| crystal | space group | case | functional | remark | energy of formation [eV/atom] | observed |
|---|---|---|---|---|---|---|
| CuPt-ordered Ga0.5Al0.5As | - | - | r2SCAN | - | -0.54 | - |
| Hg2CoBr6 | C2/c | - | r2SCAN+U+rVV10 | - | -0.54 | - |
| Sc(C2H3O2)(OCN)F | P1 | - | HSE06 | - | -1.35 | - |
| Sc4Ir2Zn | R-3m, No. 166 | - | N12 | - | -0.61 | - |
| La3Ni2Zn9 | Immm, No. 71 | - | r2SCAN | - | -0.32 | - |
| Ti5CN4 | I4/mmm, No. 139 | - | rMS-RPBEl | doubtful: it includes the strain energy of another functional's geometry | -1.49 | - |
| TlSc4Te7 | P-3m1, No. 164 | - | r2SCAN | - | -1.20 | - |
| NaV2O4 | C2/c | - | vdW-DF2 | - | -2.52 | - |
| ordered Ta0.5Nb0.5S2 | P3m1, No. 156 | 2:2 superlattice | optB88-vdW | doubtful: it includes the strain energy of another functional's geometry | -1.28 | - |
| Hf2CN | R-3m, No. 166 | - | PBEsol | - | -1.50 | - |
| RaV2(P2O7)2 | P-1 | - | r2SCAN+U | - | -2.70 | - |
| C15 NbCr2 | Fd-3m | - | vdW-DF2 | - | -0.03 | formation enthalpy -8.701 kJ/mol (drop solution calorimetry) |